Calculated properties

Q: What does r2SCAN meta-GGA give for MgZnCdSe3 (P21)?
A: The enthalpy of formation is -1.02 eV/atom.

Task: estimate the PET-OMAD-S (machine-learned potential) result for Ta2Co (I4/mcm, tetragonal).
Answer: V/N 15.1 A^3/atom
Experiment gives it a volume of 15.49 Å³/atom (diffraction).

Task: estimate the r2SCAN meta-GGA result for calcium ferrite-type CaAl2O4 (Pnma, orthorhombic).
Answer: mean Ca Bader volume 10.1 Å^3, mean Al Bader volume 3.3 Å^3 and mean O Bader volume 12.3 Å^3

Task: estimate the HSE06 + SOC result for Bi2Se3 (P2_1/m, monoclinic).
Answer: intrinsic electrical conductivity in the most conductive direction divided by the relaxation time at 600 K 0.029 ×10¹⁸ per Ω m s, intrinsic electrical conductivity in the most conductive direction divided by the relaxation time at 900 K 0.41 ×10¹⁸ per Ω m s, undoped electrical conductivity over relaxation time along the second principal axis at 600 K 0.016 ×10¹⁸ per Ω m s, undoped electrical conductivity over relaxation time along the second principal axis at 900 K 0.18 ×10¹⁸ per Ω m s, electrical conductivity divided by relaxation time (undoped, third-best conducting axis, 600 K) 0.0089 ×10¹⁸ per Ω m s and electrical conductivity divided by relaxation time (undoped, third-best conducting axis, 900 K) 0.11 ×10¹⁸ per Ω m s

Task: estimate the r²SCAN+rVV10 result for Ge2TeS2 (Cc, monoclinic).
Answer: total (electronic + ionic) dielectric constant 9.4

Task: estimate the r2SCAN meta-GGA result for NiCuZnGa (F-43m, cubic).
Answer: shortest Cu–Zn bond length 2.51 Å, shortest Ni–Ga bond length 2.51 Å and shortest Ni–Zn bond length 2.51 Å

Q: What does GGA-PBEsol give for VW (Amm2, orthorhombic) (keeping the TiW lattice)?
A: The electron-phonon coupling parameter is 0.550 and the electronic MFP λe (T = 300 K) is 5.224 nm.

Task: estimate the HSE06 hybrid DFT result for Pd6Ge2Te (P-62c, hexagonal).
Answer: calculated Eg 0.00 eV

Task: estimate the HSE06 hybrid DFT result for Ag3HgI3 (C2/m, monoclinic).
Answer: calculated direct band gap 2.42 eV

Task: estimate the HSE06 hybrid DFT result for Zr6InGa2N3 (C2/m, monoclinic) (keeping the Zr6AlGa2N3 lattice).
Answer: average DOS within approximately ±0.4 eV of the Fermi level 0.315 states/eV per atom

Q: What does r2SCAN meta-GGA give for Ir5Au (Cmmm, orthorhombic)?
A: The V/N is 14.8 A^3/atom.

Task: estimate the r²SCAN+rVV10 result for LaSn5 (Immm, orthorhombic).
Answer: bulk elastic modulus 58 GPa